{"compound": "LiMg2MnO4", "space_group": "C2/c", "method": "r2SCAN+U", "formation energy [eV/atom]": -2.54}
{"compound": "Ca₂BCF₃", "space_group": "P4/mbm, no. 127", "method": "r2SCAN+rVV10", "calculated Kane parameter Ep for the transition across the lowest direct bandgap [eV]": 0.00}
{"compound": "AlB2-type YB₂", "space_group": "P6/mmm, no. 191", "system": "+1% [112̄0] uniaxial strain", "method": "MACE-MPA-0 (machine-learned potential)", "E_strain [meV atom⁻¹]": 1.262, "uniaxial stress σ (positive in tension) [GPa]": 3.357}
{"compound": "Al₃P₂Sb", "space_group": "I4̄m2, no. 119", "system": "(001)-plane biaxial strain: +1.6%", "method": "GGA-PBEsol", "a-axis length [Å]": 4.098, "length of lattice vector c [Å]": 16.75, "density ρ [g/cm^3]": 3.124, "mean nearest-neighbour distance [Å]": 2.449, "min. Sb–1NN distance [Å]": 2.616, "longest Sb–X distance (X = first-shell neighbor) [Å]": 2.616}
{"compound": "half-Heusler FeZrTe", "method": "r²SCAN", "density ρ [g/cm^3]": 8.21, "cohesive energy Ec [eV/atom]": 4.65}
{"compound": "TiSi", "system": "(100) thin film, approx. thickness 10 Å, V instead of the outermost Si", "method": "GGA-PBEsol", "vacuum work function [eV]": 3.87}
{"compound": "PtBi2", "space_group": "P31m", "system": "(10-10) surface, 5.8 Å film", "method": "r2SCAN+SOC", "density of states within about 0.2 eV of the Fermi energy [states/eV per atom]": 0.597}
{"compound": "SrBiO2Cl", "space_group": "P21/m", "method": "G0W0 from r2SCAN (with r2SCAN's spin-orbit coupling added)", "calculated direct bandgap Eg,dir (G0W0 with SOC) [eV]": 5.50, "calculated difference between the direct and fundamental band gaps (G0W0+SOC) [eV]": 0.34}
{"compound": "Ba₂BiNbO₆", "space_group": "R3̄, no. 148", "method": "HSE", "calculated E_gap [eV]": 3.11, "measured": "Ba2BiNbO6 (double perovskite, R-3): band gap 2.8 eV (film, 300 K, UV-vis-NIR absorption)"}
{"compound": "900 °C-annealed BAs with a BP content of 50% and beryllium doping of 10^19.2 cm⁻³ (growth conditions: 900 °C, anion share 0.5, 10^−2 bar hydrogen)", "method": "VASP (PBEsol with hybrid band edges)", "base-10 logarithm of the hole concentration per cm³": 19.20, "acceptor level EA [eV]": 0.0633, "log10 of the solid solubility limit in atoms/cm³": 18.79, "dopant supersaturation [eV]": 0.204}
{"compound": "LaCuGeH", "space_group": "P3̄m1, no. 164", "method": "isotropic Eliashberg theory in PBEsol", "superconducting Tc within the isotropic approximation to Eliashberg theory [K]": 0.4}
{"compound": "half-Heusler TiPdSn", "method": "HSE", "calculated E_gap [eV]": 0.73}